Simulation summary

* La2TaNbN5 [Cmc21]: DFT-r2SCAN formation energy per atom -1.46 eV per atom
* Ti2Ru3IrAl2 [P4/mmm]: DFT-HSE06 formation energy per atom -1.07 eV per atom
* YCmSe3 [Cmcm]: r2SCAN+rVV10 formation energy per atom -2.12 eV per atom
* cadmium antimonide CdSb2 [Pna21]: DFT-r2SCAN formation energy per atom -0.07 eV per atom
* NdPt2 [Fd-3m]: DFT-PBEsol formation energy per atom -1.04 eV per atom; vs experiment: formation enthalpy = -293.8 kJ/mol (powder, direct synthesis calorimetry)
* SnFr2As2S6 [P-3m1]: r2SCAN+rVV10 formation energy per atom -0.75 eV per atom
* Pt2SnS2Se4 [P3m1]: HSE06+D3(BJ) formation energy per atom -0.48 eV per atom
* In3Hg2ZnP3S3 [Cm]: WC (remark: doubtful: it includes the strain energy of another functional's geometry) formation energy per atom -0.41 eV per atom
* europium iron oxide Eu3Fe5O12 [Ia-3d]: PBE+U formation energy per atom -2.29 eV per atom
* molybdenum aluminum germanide MoAlGe [I4mm]: PBEsol+SOC formation energy per atom -0.24 eV per atom
* sodium scandium rhodium oxide Na3Sc3RhO8 [R-3m]: DFT-r2SCAN formation energy per atom -2.65 eV per atom
* Hf-Co-Al compound HfCoAl4 [Pmma]: DFT-r2SCAN formation energy per atom -0.35 eV per atom
* hafnium niobium carbide HfNb3C4 [Pm-3m]: DFT-r2SCAN formation energy per atom -0.75 eV per atom
* Al2ZnSiN4 [I-42m]: r2SCAN+rVV10 formation energy per atom -1.34 eV per atom
* MnRh2Si [Fm-3m]: DFT-HSE06 (remark: doubtful: it includes the strain energy of another functional's geometry) formation energy per atom -0.92 eV per atom
* Ir-Rh-Pt compound IrRh2Pt [P4/mmm]: DFT-PBEsol formation energy per atom -0.05 eV per atom
* Cr2TiSiC4 [P3m1]: AM05 formation energy per atom 0.21 eV per atom
* InPS2Se2 [C2]: DFT (LDA) (remark: doubtful: it includes the strain energy of another functional's geometry) formation energy per atom -0.35 eV per atom
* nickel niobium sulfide Ni2Nb9S6 [P-62m]: DFT-r2SCAN formation energy per atom -0.89 eV per atom
* Pd-In compound Pd5In3 [Pbam]: DFT-r2SCAN formation energy per atom -0.58 eV per atom
* yttrium rhodium germanide Y2RhGe [Amm2]: DFT-r2SCAN formation energy per atom -0.92 eV per atom
* Ti-V-Au compound Ti2VAu [P42/mmc]: DFT-PBEsol formation energy per atom -0.31 eV per atom
* Ca-La-Ag-In compound Ca2LaAg2In7 [R-3m]: DFT-PBEsol formation energy per atom -0.37 eV per atom
* strontium indium phosphide Sr8In2P [C2/m]: DFT-r2SCAN formation energy per atom -0.48 eV per atom
* PtTi [R-3m]: PET-OMAD-S (machine-learned potential) formation energy per atom -0.61 eV per atom
* lanthanum cobalt antimonide LaCoSb2 [P4/nmm]: r2SCAN+rVV10 formation energy per atom -0.74 eV per atom
* CaOs2O6 [P42/mnm]: DFT-r2SCAN formation energy per atom -1.64 eV per atom
* Tl2NpBr6 [P-31m]: r2SCAN+rVV10 formation energy per atom -1.33 eV per atom
* Er-Ta-Ir compound ErTaIr6 [P4/mmm]: DFT-r2SCAN formation energy per atom -0.67 eV per atom
* Rb2CsSbF6 [R3]: r2SCAN+D4 formation energy per atom -2.80 eV per atom
* ordered SnS0.25Se1.75 [Cm]: SCAN (remark: doubtful: it includes the strain energy of another functional's geometry) formation energy per atom -0.37 eV per atom
* CdAg2GeTe4 [I-4]: DFT-r2SCAN formation energy per atom -0.22 eV per atom